First-principles data

Within r2SCAN, TiGa2Al (I-4m2, #119) (remark: metallic, and in good metals electrons carry most of the heat) is found to have a carrier thermal conductivity at 300 K according to the Wiedemann–Franz law of 67 W/(m K), a K/μ of 1.29, a longitudinal sound velocity vL of 6.38 km/s, a transverse sound velocity of 3.94 km/s, an average sound speed v_avg of 4.35 km/s, a Debye temperature of 520 K and a lower limit of lattice thermal conductivity of 1.3 W/(m K).
NiAu2(CN)8·8H2O (P-1, #2) was studied in r2SCAN+rVV10 shifted to the HSE06 gap, where its real part of the refractive index at 589 nm with the electric field 11° off the a axis equals 1.50, its RI at 589 nm (vibration direction 18° from b) equals 1.66 and its refractive index at 589 nm at 31° to the c axis equals 1.71.
Li2Si3O7 (Pbcm, #57) was studied in r2SCAN, where its CBM effective mass equals 0.56 m0.
A neutral Y interstitial in Y2TaNbSi2 (P-4m2) (24-atom cell) was studied in r2SCAN, where its electronic density of states near the Fermi level (within about 0.4 eV) equals 0.565 states/eV per atom.
Within r2SCAN, ScHfZrAl (Pmmm) is found to have an unscreened free-electron (Drude) plasma energy of 3.35 eV, a smallest eigenvalue of the unscreened plasma frequency tensor of 3.23 eV, a lowest bulk plasmon energy of 14.91 eV, a localised surface plasmon Q factor (−ε1/ε2) for 633 nm light of 0.37, an αs (opaque sample) of 38 % and a VLT (10 nm film) of 23 %.
Mg16HfSn7Ge8P32 (I-4) was studied in r2SCANh, where its calculated energy gap including spin-orbit interaction equals 2.09 eV, its calculated density equals 3.29 g/cc and its formation energy with respect to competing phases equals 29 meV per atom.
BaLa3Mn4O12 (Pmm2, #25) was studied in r2SCAN+U, where its PDOS(EF) of barium 5d orbitals per eV per atom of Ba equals 0.002, its PDOS(EF) of lanthanum 5d orbitals per eV per atom of La equals 0.005, its PDOS(EF) of lanthanum 4f orbitals per eV per atom of La equals 0.002, its PDOS(EF) of manganese 3d orbitals per eV per atom of Mn equals 0.22 and its PDOS(EF) of oxygen 2p orbitals per eV per atom of O equals 0.058.
Within r2SCAN, YHfCu2 (P4/mmm, #123) is found to have a shear modulus G of 41.2 GPa, a Young's modulus (Y) of 109 GPa, a Poisson's ratio of 0.32, a calculated density of 8.75 g/cc, a bulk modulus under hydrostatic loading of 101 GPa and a universal anisotropy factor AU of 0.27.
Ga substituting for Pt in Pt3Al (Pm-3m) (1 in 24) was studied in r2SCAN+rVV10, where its substitution energy equals -1.0 eV.
As measured, NaBiO3 (R-3) has an optical gap of 2.6 eV (at an unstated temperature). Within r2SCAN, ilmenite-type NaBiO3 is found to have a calculated bandgap of 1.7 eV.
Within r2SCAN+rVV10, CsAsSe2 (P2_1/c, #14) is found to have a first-neighbor distance r(As–Se) of 2.31 Å and a first-neighbor distance r(Cs–Se) of 3.62 Å.
Within r2SCAN, MgMnSi (P4/nmm, #129) is found to have a shear modulus G of 48.2 GPa, a Young's modulus (Y) of 118 GPa, a Poisson's ratio of 0.22, a calculated density of 3.56 g/cc, a bulk modulus under hydrostatic loading of 70.3 GPa and a universal anisotropy factor AU of 0.03.
Within r2SCAN, BiPtSbO6 (P-31c, #163) is found to have a hole effective mass mh* in the (001) plane of 2.5 m0 and an effective mass of holes in the c direction of 0.99 m0.
the (0001) Ag2MnTeO6 surface (R3, #146) (top layer Ag, then 3 O and Mn, from the bulk band edges) was studied in r2SCAN+U, where its surface electron affinity χ equals 3.8 eV.
thortveitite-type Sc2Ge2O7 (C2/m, #12) was studied in LAK (remark: doubtful: it includes the strain energy of another functional's geometry), where its formation energy per atom equals -2.8 eV/atom.
Within HSE06 + SOC, Ag2MgGeSe4 (I-4) is found to have an intrinsic Seebeck coefficient along the a axis at 900 K of -672 μV K⁻¹ and an undoped thermopower at 900 K with ∇T along c of -654 μV K⁻¹.